{"formula": "monoclinic Pt₂CuS₄", "sg": "P2/m, #10", "case": "p-type conduction", "xc": "r2SCAN with spin–orbit coupling", "remark": "The undoped crystal's own electrons and holes change the coefficient by 10 μV/K or more up to 10¹⁹ per cm³ at 600 K and up to 10²⁰ at 900 K, and the second set's often at heavier doping and lower temperature too. Those values, of which some even have their sign reversed, hang on the gap, and on giving electrons and holes the same relaxation time. r2SCAN usually makes a gap too narrow. HSE06 gives these bands a gap of 0.98 eV", "Seebeck coefficient at 900 K and a carrier concentration of 1e+18 cm⁻³ [μV/K]": -83, "Seebeck coefficient at 900 K and a carrier concentration of 1e+19 cm⁻³ [μV/K]": -3, "Seebeck coefficient at 900 K and a carrier concentration of 1e+20 cm⁻³ [μV/K]": 269, "Seebeck coefficient at 900 K and a carrier concentration of 1e+21 cm⁻³ [μV/K]": 142}
{"formula": "tetragonal MnK₂Cl₄Br₂", "sg": "I4/mmm, #139", "case": "+1.2% biaxial strain in the (001) plane", "xc": "DD-r2SCANH", "maximum local spin moment [μ_B]": 3.526}
{"formula": "PdF4", "sg": "Fdd2", "case": "(001) surface", "xc": "r2SCAN+rVV10", "remark": "may be polar", "surface energy per unit area [J m-2]": 0.70}
{"formula": "In0.4375Al0.5625P/In0.3125Al0.6875P on GaAs(001)", "xc": "HSE06 with spin–orbit coupling", "conduction band offset (second layer relative to the first layer) [eV]": -0.086, "valence band offset (first layer relative to the second layer) [eV]": -0.004, "calculated band gap of the first layer [eV]": 2.177, "calculated band gap of the second layer [eV]": 2.087}
{"formula": "tetragonal AuCuTiZr", "sg": "P4mm, #99", "xc": "DFT (r2SCAN)", "4d-projected local density of states at the Fermi level per eV per zirconium atom": 0.66, "3d-projected local density of states at the Fermi level per eV per titanium atom": 0.84, "3d-projected local density of states at the Fermi level per eV per copper atom": 0.052, "5d-projected local density of states at the Fermi level per eV per gold atom": 0.058}
{"formula": "monoclinic BaAsN", "sg": "C2/m, #12", "xc": "r2SCAN+rVV10", "wavelength of the reflectance dip [nm]": 500, "reflectance at the dip [%]": 19}
{"formula": "Sc2InF7", "sg": "Cmmm", "xc": "DFT (PBEsol)", "Debye temperature derived from elastic moduli [K]": 412.0}
{"formula": "alpha-beryllia", "case": "vacancy on the Be sublattice next to a vacancy on the Be sublattice", "xc": "PBE0", "remark": "v_Be–v_Be(+1) can rearrange into a lower defect; the host may rearrange around v_Be–v_Be(+1); v_Be–v_Be can rearrange into a lower defect", "association energy for (V_Be-V_Be)⁺¹ formed from V_Be⁰ + V_Be⁺¹ (isolated defects minus complex) [eV]": 0.77}
{"formula": "RbYZnS3", "sg": "Cmcm", "xc": "r2SCAN+rVV10", "mean atomic volume [Å³ per atom]": 25.2}
{"formula": "tetragonal Ag₂KCs₂F₇", "sg": "I4/mmm, #139", "xc": "DFT (r2SCAN)", "DOS at the Fermi level [per eV per atom]": 0.21}
{"formula": "cubic Ba₄GeAs₄", "sg": "P-43n, #218", "xc": "r2SCAN+rVV10", "modulus of rigidity (G) [GPa]": 22, "Young's modulus [GPa]": 56}
{"formula": "monoclinic Ga₃NiLa₂", "sg": "Cm, #8", "xc": "DFT (r2SCAN)", "mean atomic volume [Å³ per atom]": 21.4}
{"formula": "tetragonal NiF₂(100) covered by hexagonal VB₂(10-12)", "xc": "r2SCAN+rVV10", "minimum distance across the interface d_min [Å]": 1.93, "interface dipole barrier [eV]": -1.91}
{"formula": "Bi2Te2SeS", "sg": "P-1", "case": "on the lattice of Sb2Te2SeS", "xc": "rev-vdW-DF2", "N(E) within ~0.4 eV of EF [states/eV per atom]": 0.494}
{"formula": "tetragonal Bi₂MgSrCs₂", "sg": "P-4m2, #115", "xc": "MACE-MPA-0 (machine-learned potential)", "lowest optical-branch frequency at the BZ center (negative for an imaginary mode) [cm^-1]": 40.39}
{"formula": "cubic rhodium triantimonide", "sg": "Im-3, #204", "xc": "revPBE", "mean atomic volume [Å³ per atom]": 26.1, "expt.": "volume 24.59 Å³/atom (diffraction)"}